Calculated properties

HfCoIrZn (space group F-43m) / DFT-r2SCAN (remark: metallic, and in good metals electrons carry most of the heat) / bulk/shear modulus ratio: 2.81 / longitudinal sound velocity v_L: 4.36 km/s / transverse elastic wave velocity v_t: 2.14 km/s / v_m: 2.40 km/s / Debye temperature: 292 K / minimum lattice thermal conductivity κ_min: 0.80 W m⁻¹ K⁻¹
YMoN3 (space group C2/c) / PET-MAD-S 1.6 (machine-learned potential) / formation energy from the elements: -1.1 eV/atom
AgCrHfS4 (space group Imma, No. 74) / r2SCAN + spin-orbit coupling / orbital moment μ_L of Cr for b-axis magnetisation: -0.023 Bohr magnetons
Zr2Co2Cu (space group Immm, No. 71) / PET-OMat-S (machine-learned potential) / minimum optical phonon frequency ω_min at the Γ point (imaginary modes negative): 128.3 cm^-1
TaAl2 (space group Pnma) / DFT-r2SCAN / ρ_calc: 8.13 g/cm^3 / decomposition energy ΔE_d (compound minus competing phases): 40 meV/atom / cohesive energy of the solid: 5.36 eV/atom / density of states at the Fermi level: 0.42 per eV per atom
Pd3InP (space group P1, No. 1) / DFT-r2SCAN / 4d-projected electron count per Pd site in the occupied bands: 9.2 / centre of gravity of the occupied Pd 4d states with respect to the Fermi energy: -3.37 eV / 5s-projected electron count per In site in the occupied bands: 1.2 / centre of gravity of the occupied In 5s states with respect to the Fermi energy: -5.93 eV / 5p-projected electron count per In site in the occupied bands: 1.9 / centre of gravity of the occupied In 5p states with respect to the Fermi energy: -3.51 eV
BaSr2SiO5 (space group I4/mcm) / an estimate of Ce³⁺'s light (r2SCAN+U ΔSCF and a learned potential's force constants, scaled to measurement) / predicted energy of the 5d–4f luminescence of Ce³⁺: 2.44 eV
Ce3Sn (space group Pm-3m, No. 221) / DFT-r2SCAN / calculated band-gap energy (incl. SOC): 0.00 eV; vs experiment: band gap = 0 eV (a metal, no gap)
La2MgMnO6 (space group C2/m, No. 12) / r2SCAN+U shifted to the HSE06 gap / zero-frequency electronic refractive index: 2.19 / high-frequency dielectric constant: 4.78 / 589 nm refractive index: 2.25 / zero-frequency electronic birefringence Δn(0): 0.034 / birefringence (λ = 589 nm): 0.035 / Abbe number: 26
Ba2RuRhSi2 (space group P-4m2, No. 115) / r2SCAN+rVV10 / unscreened Drude plasma energy: 2.46 eV / minimum principal-axis bare plasma energy ħω_p,min: 2.29 eV / lowest plasmon energy: 10.55 eV / solar absorptivity of the opaque material: 57 % / visible light transmittance of a 10 nm film: 48 % / hyperbolic spectral bandwidth Δ(ħω): 0.00 eV
Y4ZrN5 (space group I4/m, No. 87) / DFT-r2SCAN / ħω_ph at 50% of cumulative ρ(77 K): 17 meV
Mg2AuCu (space group P4/mmm, No. 123), using the Mg2AuAg cell parameters / DFT-PBEsol / in-plane ρ_0 × λ (⊥ c): 9.339 10⁻¹⁶ Ω m² / ρ × λ parallel to the c axis: 9.351 10⁻¹⁶ Ω m²
Mo3O7F2 (space group Amm2) / DFT-r2SCAN / lowest of the three principal plasma energies: 2.05 eV / second-highest principal plasma energy divided by the highest: 0.76 / solar absorptance of a flat surface: 52 % / plasmonic figure of merit −ε′/ε″ at 555 nm: 0.00 / spectral reflectance at 555 nm: 15 %
Sm3Co3Ga (space group Cmcm) / DFT-r2SCAN / 5d-projected electron count per Sm site in the occupied bands: 2.3 / centre of gravity of the occupied Sm 5d states with respect to the Fermi energy: -1.97 eV / 3d-projected electron count per Co site in the occupied bands: 7.8 / centre of gravity of the occupied Co 3d states with respect to the Fermi energy: -2.17 eV / 4s-projected electron count per Ga site in the occupied bands: 1.2 / centre of gravity of the occupied Ga 4s states with respect to the Fermi energy: -6.89 eV
BaAuIn3 (space group I4mm, No. 107), under biaxial strain of +1% in the (110) plane / DFT-r2SCAN / minimum optical phonon frequency ω_min at the Γ point (imaginary modes negative): 44.62 cm^-1
Y3MnGaS7 (space group P63, No. 173) / DFT-r2SCAN / paramagnetic Curie temperature θ_p: -397 K